HfTa2VC2 in Pm / r2SCAN+SOC / ΔEf -0.64 eV/atom
Ag3AsS4 in I-42m / r2SCAN+D4+SOC / ΔEf -0.19 eV/atom
GaZr2 in I4/mcm / BEEF-vdW / ΔEf -0.45 eV/atom; vs measured: formation enthalpy -160.2 kJ/mol (powder, high-temperature direct synthesis calorimetry)
Pd2AuAl in P4/mmm / DFT (PBEsol) / ΔEf -0.63 eV/atom
Hf4IrGa3 in Pmm2 / r2SCAN meta-GGA / ΔEf -0.69 eV/atom
Mg4HgO5 in I4/m / r2SCAN+rVV10 / ΔEf -2.38 eV/atom
ZnHf3O in Cmcm / DFT (PBEsol) / ΔEf -1.19 eV/atom
PdCo4Ti5 in P4/mmm / r2SCAN meta-GGA / ΔEf -0.42 eV/atom
Mg2CdPuO6 in R3 / r2SCAN+U / ΔEf -2.48 eV/atom
Lu2La2Ge2O in I4/mmm / SevenNet-0 (machine-learned potential) / ΔEf -1.51 eV/atom
Th2COTe in Cccm / r2SCAN+rVV10 / ΔEf -2.04 eV/atom
MoV7Nb3Ti in P3m1 / r2SCAN meta-GGA / ΔEf -0.07 eV/atom
MgCu2In in P63/mmc / r2SCAN meta-GGA / ΔEf -0.10 eV/atom
Ir4LaGe6 in I-42m / DFT (PBEsol) / ΔEf -0.52 eV/atom
Al2InAsSb2 in P3m1 / MACE-MPA-0 (machine-learned potential) / ΔEf -0.17 eV/atom
CuNi2Ba in R-3m / r2SCAN meta-GGA / ΔEf 0.00 eV/atom
SrAuTeF in P4/nmm / PET-MAD-S 1.6+D3(BJ) (machine-learned potential) / ΔEf -2.05 eV/atom
B2 AlSc in Pm-3m / DFT-LDA / ΔEf -0.49 eV/atom
ordered Cs0.75Rb0.25Br in Im-3m / SCAN / ΔEf -2.09 eV/atom
TiSi4C5 in I-4m2 / BLYP (remark: doubtful: it includes the strain energy of another functional's geometry) / ΔEf -0.25 eV/atom
Sc2(SeO3)3·3H2O in R3c / r2SCAN meta-GGA / ΔEf -1.59 eV/atom
CoP2 in P2_1/c / DFT-LDA / ΔEf -0.73 eV/atom
Na3AsS4 in I-43m / r2SCAN+D3(BJ)-ATM / ΔEf -1.00 eV/atom
Au2AgLi3At6 in P31m / r2SCAN meta-GGA / ΔEf -0.76 eV/atom
ZnAg2LaF8 in P-1 / r2SCAN meta-GGA / ΔEf -2.57 eV/atom
ordered Mg3In0.25Ga0.75 in P4/mmm / r2SCAN meta-GGA / ΔEf -0.09 eV/atom
ZrSrO3 in Pnma / r2SCAN0 / ΔEf -3.64 eV/atom; vs measured: formation enthalpy -1767.3 kJ/mol (298 K)
C20H12N6O2 in P21/c / r2SCAN+rVV10 / ΔEf 0.01 eV/atom
Rh3FeTi8 in P4/mmm / r2SCAN meta-GGA / ΔEf -0.52 eV/atom
Al3Fe5 in Im-3m / MACE-MPA-0 (machine-learned potential) / ΔEf -0.25 eV/atom
cubic spinel Cr2CdO4 / optB86b-vdW / ΔEf -1.88 eV/atom
Ba2LaF7 in Cm / r2SCAN meta-GGA / ΔEf -4.27 eV/atom